Calculated properties

According to hybrid DFT (HSE06), I4 K2 Na1 Rb1 in P2/m, No. 10 has a theoretical lowest direct bandgap of 4.76 eV, a theoretical Eg (with SOC) of 4.41 eV and a theoretical direct band gap with SOC of 4.41 eV.
According to PBE0, half-Heusler LiCdP in F-43m, No. 216 has a theoretical lowest direct bandgap of 2.02 eV. Experiment gives it a band gap of 1.3 eV (half-Heusler).
At the hybrid DFT (HSE06) level, O3 Pa1 Ra1 in Pnma, No. 62 shows a theoretical lowest direct bandgap of 1.75 eV.
According to hybrid DFT (HSE06), C12H12Ag2CoN8 in P-421c has a theoretical lowest direct bandgap of 4.45 eV.
At the hybrid DFT (HSE06) level, Mg1 N2 Zr1 in R-3m, No. 166 shows a theoretical lowest direct bandgap of 3.18 eV.
At the hybrid DFT (HSE06) level, Cs1 K1 S2 Se1 Si1 in C2/m, No. 12 shows a theoretical lowest direct bandgap of 3.61 eV and a theoretical Eg (with SOC) of 3.49 eV.
At the hybrid DFT (HSE06) level, Lu3 O6 Sc1 in Ia-3, No. 206 shows a theoretical lowest direct bandgap of 5.41 eV.
According to hybrid DFT (HSE06), O8 V2 W1 in Cm, No. 8 has a theoretical lowest direct bandgap of 3.00 eV, a theoretical Eg (with SOC) of 2.67 eV and a theoretical direct band gap with SOC of 3.00 eV.
According to hybrid DFT (HSE06), Ca5 N4 Pu1 in C2/m, No. 12 has a theoretical lowest direct bandgap of 0.98 eV.
At the hybrid DFT (HSE06) level, In4AsP3 in I-42m shows a theoretical lowest direct bandgap of 1.16 eV.
At the hybrid DFT (HSE06) level, Gd4 Mo4 O11 in Pbam, No. 55 shows a theoretical lowest direct bandgap of 1.19 eV.
At the r²SCAN+rVV10 level, Bi1 S4 Sc1 Tl2 in P2/m, No. 10 shows a theoretical lowest direct bandgap of 1.46 eV and a theoretical Eg (with SOC) of 0.42 eV.
At the r²SCAN+rVV10 level, Y2SnI2 in P-3m1 shows a theoretical lowest direct bandgap of 0.62 eV and a theoretical Eg (with SOC) of 0.00 eV.
At the hybrid DFT (HSE06) level, Cl12 Fe1 Sc7 in R-3, No. 148 shows a theoretical lowest direct bandgap of 0.52 eV.
At the hybrid DFT (HSE06) level, Se1 Te1 Zn2 in I-42d, No. 122 shows a theoretical lowest direct bandgap of 2.22 eV and a theoretical Eg (with SOC) of 2.01 eV. Measurements on ZnSe0.5Te0.5 (alloy, F-43m) find a band gap of 2.12 eV.
According to DFT (r2SCAN), Hf2 O6 Si1 in P312, No. 149 has a theoretical lowest direct bandgap of 4.38 eV.
At the hybrid DFT (HSE06) level, Os2 Si3 in Pbcn, No. 60 shows a theoretical lowest direct bandgap of 1.47 eV. In experiments on it, the band gap is 2.3 eV (orthorhombic).
At the DFT (r2SCAN) level, P7 Sr1 in P2_1/c, No. 14 shows a theoretical lowest direct bandgap of 1.51 eV.
According to LAK, alpha-CaF2 has a theoretical lowest direct bandgap of 8.03 eV. In experiments on it, the smallest direct gap is 12.1 eV (far-UV reflectance).
At the hybrid DFT (HSE06) level, Al1 As1 Ga2 Te3 in Cm, No. 8 shows a theoretical lowest direct bandgap of 0.84 eV and a theoretical Eg (with SOC) of 0.74 eV.
According to hybrid DFT (HSE06), F4 Hg1 Rb1 in C2/c, No. 15 has a theoretical lowest direct bandgap of 2.27 eV and a theoretical Eg (with SOC) of 2.20 eV.
According to hybrid DFT (HSE06), CaCdMnF6 in P42nm has a theoretical lowest direct bandgap of 4.20 eV.
According to hybrid DFT (HSE06), KAg2ZrF8 in P-1 has a theoretical lowest direct bandgap of 1.22 eV.
According to hybrid DFT (HSE06), Ca1 O1 Sr1 Te1 in P4/nmm, No. 129 has a theoretical lowest direct bandgap of 2.66 eV, a theoretical Eg (with SOC) of 2.44 eV and a theoretical direct band gap with SOC of 2.44 eV.
According to hybrid DFT (HSE06), alpha-HgI2 has a theoretical lowest direct bandgap of 2.05 eV and a theoretical Eg (with SOC) of 1.71 eV. Experiment gives it a band gap of 2.13 eV and a band gap of 2.1 eV (red tetragonal, 300 K).
According to hybrid DFT (HSE06), As1 Cd2 P3 Si2 in C2, No. 5 has a theoretical lowest direct bandgap of 1.88 eV.
At the hybrid DFT (HSE06) level, CsP in P212121 shows a theoretical lowest direct bandgap of 1.51 eV and a theoretical Eg (with SOC) of 1.51 eV.
According to hybrid DFT (HSE06), C11H10Cl2N2O9 in P2_12_12, No. 18 has a theoretical lowest direct bandgap of 4.47 eV and a theoretical Eg (with SOC) of 4.45 eV.
At the r²SCAN0 level, monazite-(Nd) (NdPO4) (remark: 4f levels left out) shows a theoretical lowest direct bandgap of 8.77 eV.
At the DFT (r2SCAN) level, SrMgP3O2N5 in P21/c shows a theoretical lowest direct bandgap of 4.77 eV.
According to rVV10, I1 Sb1 Se1 in Pnma, No. 62 has a theoretical lowest direct bandgap of 1.24 eV.
According to hybrid DFT (HSE06), Ge1 Hf2 O8 Si1 in C2/m, No. 12 has a theoretical lowest direct bandgap of 6.74 eV and a theoretical Eg (with SOC) of 6.74 eV.